First-principles data

With r2SCAN, we obtain for PdZr₃ (Pm-3n) a Poisson's ratio νH in the Hill approximation of 0.409, a longitudinal sound velocity vl (polycrystalline) of 4.420 km/s, a transverse sound velocity vt of the polycrystalline aggregate of 1.738 km/s and a θD from elastic constants of 214.3 K.
With r2SCAN, we obtain for Ga₂Zn₁₅Sr₂ (R-3m) a bulk resistivity times mean free path along the axis where the product is largest of 23.2 ×10⁻¹⁶ Ω m².
Calculations on U2PdGa3 (P6/mmm) (along: 0 0 1) with r2SCAN yield an ideal strength under tension parallel to c of 10.26 GPa and an elongation at peak tensile stress of 26 %.
Calculations on a (001) slab of Al₃AgAs₂Se₂ (P-4m2) (a half layer of Ag termination above Se, from the bulk band edges) with HSE06 yield a VBM depth below vacuum of 5.33 eV.
Calculations on CdBaF₄ (Cmc2₁) with HSE06 yield a calculated smallest direct gap of 6.30 eV and a calculated electronic band gap Eg with SOC included of 5.94 eV.
Calculations on PdSrF₆ (R-3) with PBEsol yield a mean atomic volume of 15.3 A^3/atom.
With r2SCAN, we obtain for SnNiLa (P-62m) a R(450 nm) of 54 %, a R(550 nm) of 51 %, a R(633 nm) of 51 % and a R(650 nm) of 52 %.
With r2SCAN, we obtain for beta-iron disilicide a ρ_calc of 5.08 g cm⁻³, an energy above the lowest-energy combination of other phases of -100 meV/atom and a cohesive energy (E_coh) of 4.95 eV atom⁻¹. Experiment gives it a density of 4.93 g/cm³ (β, orthorhombic, X-ray).
With PBEsol, we obtain for SnIrS (P2₁/c) a polycrystalline shear modulus in the Voigt-Reuss-Hill approximation of 86.25 GPa, a modulus of elasticity (Hill average) of 216.8 GPa, a Poisson's ratio νH in the Hill approximation of 0.257, a longitudinal sound velocity vl (polycrystalline) of 5.074 km/s and a transverse sound velocity vt of the polycrystalline aggregate of 2.902 km/s.
With r2SCAN+DMFT at 600 K with J = 0.73 eV and a fixed double counting, we obtain for Mn3AlC (Pm-3m) (j: 0.73, double counting: fixed, bands: r2scan, kelvin: 600) a proportion of states on the magnetic ions at the poorer edge of the DMFT band gap, defined as 0 if the gap is absent or set by a broad band of 0.00 %.
With r2SCAN, we obtain for NbTa₂TiC₄ (P2/m) an ωp of 6.57 eV, a Fermi velocity vF (rms) of 7.70 ×10⁵ m/s, a product of electrical resistivity ρ and carrier mean free path λ of 9.06 ×10⁻¹⁶ Ω m², a lowest plasma frequency ωp of 6.35 eV, a maximum plasma frequency of 6.73 eV and a resistivity × MFP along the best axis of 8.73 ×10⁻¹⁶ Ω m².
With r2SCAN, we obtain for InSiO₃ (P-31m) an E above hull of 74 meV/atom, a cohesive energy (E_coh) of 5.49 eV atom⁻¹ and a ρ_calc of 4.75 g cm⁻³.
With r2SCAN+SOC, we obtain for conduction electrons in SnCdSbAs (Cc) (remark: The undoped crystal's own electrons and holes change the coefficient by 10 μV/K or more up to 10¹⁸ per cm³ at 300 K, up to 10¹⁸ at 600 K and up to 10¹⁹ at 900 K, and the second set's often at heavier doping and lower temperature too. Those values hang on the gap, and on giving electrons and holes the same relaxation time. r2SCAN usually makes a gap too narrow. HSE06 gives these bands a gap of 0.09 eV) a peak thermoelectric power factor per relaxation time at room temperature of 0.95 ×10¹⁰ W/(m K² s), a peak thermoelectric power factor per relaxation time at 600 K of 8.4 ×10¹⁰ W/(m K² s) and a peak thermoelectric power factor per relaxation time at 900 K of 27 ×10¹⁰ W/(m K² s).
With r2SCAN, we obtain for Bi₃Ga₃Zr₁₀ (P-62m) a C_abs/V of a small sphere in water (400–700 nm) of 16 μm²/μm³ and a C_abs/V of a small sphere in water (700–1350 nm) of 4.7 μm²/μm³.
Calculations on cobalt monoboride (Pnma) (+0.8% biaxial strain in the (001) plane) with r2SCAN yield an a of 5.154 Å, a unit cell dimension b of 3.069 Å, a c of 3.856 Å, a ρ_calc of 7.594 g cm⁻³, a ⟨dNN⟩ of 1.953 Å and a shortest B nearest-neighbour distance of 1.842 Å. When CoB (Pnma) is measured, a = 5.243, b = 3.037, c = 3.948 Å (diffraction, on the paper's own axes). When unstrained CoB (Pnma) is measured, the density is 7.25 g/cm³ (single crystal, 291 K, specific gravity).
Calculations on CuLuO₂ (R-3m) with HSE06 yield a calculated minimum direct band gap of 4.076 eV and a hole effective mass (harmonic mean over directions) of 3.017 m_e.
With r2SCAN, we obtain for Mg4In3 (Immm) a R(450 nm) of 85 %, a R(550 nm) of 87 %, a R(633 nm) of 84 % and a R(650 nm) of 83 %.
With r2SCAN with HSE06 band edges, we obtain for an Y substitutional on Sr in strontium tellurate (Pbcn) (in the growth that favours it most) a charge-state +1 formation energy (EF at the VB maximum) of -2.04 eV and a charge-state -1 formation energy (EF at the VB maximum) of 5.13 eV.
Calculations on a (111) slab of ZrP₂S₇ (Fddd) (2 S termination above S, P and 2 S, from the bulk band edges) with HSE06 yield a surface electron affinity χ of 4.26 eV.
With Boltzmann equation in r2SCAN, we obtain for SnZnLi₂Te₄ (I-42m) a relative coherence contribution to the lattice thermal conductivity at room temperature (BTE, r2SCAN) of 0.94 %, a max/min LTC anisotropy at room temperature (DFT-r2SCAN + BTE) of 2.14, a lattice thermal conductivity along the least conductive direction at room temperature (BTE, r2SCAN) of 3.75 W/mK, a mean relative phonon linewidth at room temperature (BTE, r2SCAN) of 1.26 % and a mean phonon thermal conductivity at room temperature calculated with the r2SCAN functional of 6.59 W/mK.
With r2SCAN, we obtain for ZnPd₂Ca₃ (Pnma) a Ca 3d contribution to N(EF) in states per eV per Ca atom of 0.37, a Pd 4d contribution to N(EF) in states per eV per Pd atom of 0.10 and a Zn 3d contribution to N(EF) in states per eV per Zn atom of 0.007.
Calculations on Zn₅Ir₂ (C2/c) with r2SCAN yield an ωp of 4.11 eV, a Fermi velocity vF (rms) of 6.88 ×10⁵ m/s, a product of electrical resistivity ρ and carrier mean free path λ of 21.0 ×10⁻¹⁶ Ω m², a lowest plasma frequency ωp of 3.18 eV, a maximum plasma frequency of 4.59 eV and a resistivity × MFP along the best axis of 17.3 ×10⁻¹⁶ Ω m².
With r2SCAN, we obtain for SrGeV₂O₈ (C2/m) an average Bader volume of Sr of 17.8 Å³, an average Bader volume of Ge of 5.9 Å³, an average Bader volume of V of 7.6 Å³ and an average Bader volume of O of 15.6 Å³.
Calculations on In₂RuY (Cmcm) with r2SCAN yield an imaginary dielectric function ε2 (interband only) at 3 eV of 18 and an imaginary dielectric function ε2 (interband only) at 5 eV of 7.9.